Simulation summary

Calculations on Ga2GeO5 (space group C2/m, No. 12) (compare: mixture) with RPBE yield an E_g (RPBE) of 2.30 eV.
Calculations on ordered MgSn0.5Si0.5N2 (space group Pc, No. 7) with HSE06@PBE (remark: doubtful: the k-points may have missed a band edge, or a crossing of bands) yield a calculated bandgap of 3.53 eV.
With WC, we obtain for NbTi2C3 (space group P-3m1) a cell volume per atom of 10.3 A^3/atom.
With r²SCAN, we obtain for ZnO (space group F-43m) a calculated bandgap of 1.12 eV. Experiment gives it a band gap of 3.27 eV (zinc blende).
With GGA-PBEsol, we obtain for ordered Sr0.5Ca0.5CO3 (space group R-3, No. 148) a static k value of 10.8.
With EAM (force field), we obtain for PtAl4 (space group I4/mmm, No. 139) a lowest optical phonon frequency at Γ (imaginary shown as negative) of 83.61 cm⁻¹.
With GGA-PBE, we obtain for MnMoO4 (space group F-43m, No. 216) a calculated density of 2.19 g/cm^3, a formation energy with respect to competing phases of -29 meV/atom and a cohesive energy per atom of 5.66 eV per atom. Experiment gives MnMoO4 (monoclinic, C2/m) a density of 4.05 g/cm³ (298 K).
With HSE06 defect energies in mass-action equilibrium, we obtain for CuScO2 (dopant: Mg, doping density: 10^19.6/cm³, growth: 600 °C at anion share 0.6 and Cu share 1) a supersaturation of the dopant of 0.251 eV.
With PBEsol+D3(BJ), we obtain for NaGaTe2 (space group I-42d, No. 122) (keeping the CuGaTe2 lattice) an orientationally averaged effective hole mass (harmonic average) of 0.406 m₀.
With GGA-PBE, we obtain for NbIr3 (space group Pm-3m, No. 221) a calculated density of 18.44 g/cm^3, a formation energy with respect to competing phases of 10 meV/atom, a cohesive energy per atom of 7.87 eV per atom and a DOS at the Fermi level of 0.36 per eV per atom. In the lab, it shows a density of 18.8 g/cm³ (L12).
With r2SCANh, we obtain for TiO2 (space group Pnma, No. 62) a cell volume per atom of 16.2 A^3/atom. When TiO2 (P42/mnm) is measured, the volume is 10.40 Å³/atom (diffraction).
With GGA-PBEsol, we obtain for cubic BAs a Tr(κ_L)/3 at room temperature of 1249 W/m·K and a Tr(κ_L)/3 at room temperature with zero isotopic mass variance of 1440 W/m·K. In the lab, it shows a thermal conductivity of 1300 W/(m K) (zincblende, single crystal, 298 K).
Calculations on ZnGa2P4 (space group P2_1, No. 4) (temperature: 300, bands: hse06, carriers: holes, doping: 19) with r2SCAN's bands fitted to HSE06's (with spin-orbit coupling) yield an E_g used (HSE06+SOC) of 2.06 eV.
Calculations on cubic perovskite RbMgF3 (space group Pm-3m, No. 221) with HSE yield a calculated minimum direct band gap of 9.78 eV.
With vdW-DF, we obtain for Pd3Pb (space group Pm-3m, No. 221) a ⟨v_F⟩ of 2.411 10⁵ m/s.
Calculations on LiBaInSb2 (space group I-4m2) (no spin) with r²SCAN yield a formation enthalpy of -0.83 eV per atom.
With GGA-PBEsol, we obtain for TiSi2C3 (space group I-4m2, No. 119) ((001) in-plane biaxial strain of +0.5%) an a-axis lattice constant of 3.159 Å, a cell parameter along the c axis of 13.52 Å, a calculated density of 3.447 g/cm^3, an average nearest-neighbor distance of 1.918 Å, a shortest bond length from C to its first coordination sphere of 1.894 Å and a maximum first-shell C–neighbour separation r_max of 2.015 Å.
With rev-vdW-DF2, we obtain for LuOCl (space group R-3m, No. 166) an energy of exfoliation of 12.7 meV Å⁻².
With HSE, we obtain for zircon-type YbVO4 a calculated minimum direct band gap of 4.48 eV. Experimentally, YbVO4 (I41/amd) has a band gap of 3.79 eV (optical absorption).
With LDA, we obtain for NiAgCu2 (space group P4/mmm, No. 123) a lowest optical phonon frequency at Γ (imaginary shown as negative) of 135.3 cm⁻¹.
With LDA, we obtain for AgAl3 (space group Pm-3m, No. 221) (keeping the CuAl3 lattice) a N(E) within ~0.2 eV of E_F of 0.333 states/eV per atom.
Calculations on ordered Au2Te0.3S0.7 (space group P2, No. 3) with HSEsol yield a calculated bandgap of 0.51 eV.
Calculations on CrCoPt2 (space group P4/mmm, No. 123) with GGA-PBE yield a largest local moment of 2.68 μ_B, a magnetization of 0.24 T and an abs((N_↑ − N_↓)/(N_↑ + N_↓)) at E_F of 91 %.
With PET-OMat-S+D3(BJ) (machine-learned potential), we obtain for an atomically thin sheet of SO6I2 (space group C2/c, No. 15) (1 monolayer) an energy of cleavage of 0.24 J/m^2.
Calculations on NbI2Cl3 (space group P-1) with r2SCAN+rVV10 yield a calculated density of 3.99 g/cm^3, a formation energy with respect to competing phases of 6 meV/atom and a cohesive energy per atom of 3.42 eV per atom.
Calculations on LaPdBi (space group P6_3/mmc, No. 194) with r2SCAN+rVV10 yield a K_0 of 80 GPa.
With r2SCAN, of the electrons alone, at long wavelengths, we obtain for K2Na(BF4)3 (space group P2_13, No. 198) an optical birefringence of 0.000 and a refractive index n of 1.297.
With r2SCAN with independent particles and HSE06's gap, at long wavelengths, we obtain for SrTi2SnO6 (space group R3m, No. 160) a long-wavelength birefringence in the independent-particle approximation of 0.142 and a static refractive index in the independent-particle approximation of 2.38.
Calculations on cubic CdSe (space group F-43m, No. 216) with GGA-PBEsol yield a K_0 of 52 GPa. Measurements on CdSe (P63mc) find a bulk modulus of 53 GPa.
With HSE, we obtain for rutile-type CrO2 a calculated density of 5.00 g/cm^3. In experiments on it, the density is 4.89 g/cm³ (rutile, X-ray density).
With GGA-PBEsol, we obtain for Ba3Ti2SnO9 (space group Pmm2) (+4.5% uniaxial strain along [010], other dimensions held) (remark: doubtful) an orientationally averaged effective hole mass (harmonic average) of 1.187 m₀.
With HSEsol, we obtain for Ruddlesden-Popper Sr2SnO4 (space group I4/mmm, No. 139) a total magnetic moment per atom of 0.00 μ_B/atom.